Task: estimate the DFT (r2SCAN) result for Gd2C (P-3m1, #164).
Answer: magnetic moment 5.32 Bohr magnetons per atom
In the lab, Gd2C (anti-CdCl2-type layered rhombohedral, R-3m) shows a saturation moment per atom of 5.2 μB (single crystal, 2 K, vibrating sample magnetometry).

Task: estimate the DFT (r2SCAN) result for RbNa2NbO4 (I-42m, #121).
Answer: principal component of the electric field gradient at the rubidium site -0.55 ×10²¹ V/m², asymmetry parameter of the electric field gradient at Rb 0.00, Rb NQCC (absolute value) 1.77 MHz, highest Rb NQR frequency 0.886 MHz, principal component of the electric field gradient at the sodium site 1.96 ×10²¹ V/m² and asymmetry parameter of the electric field gradient at Na 0.00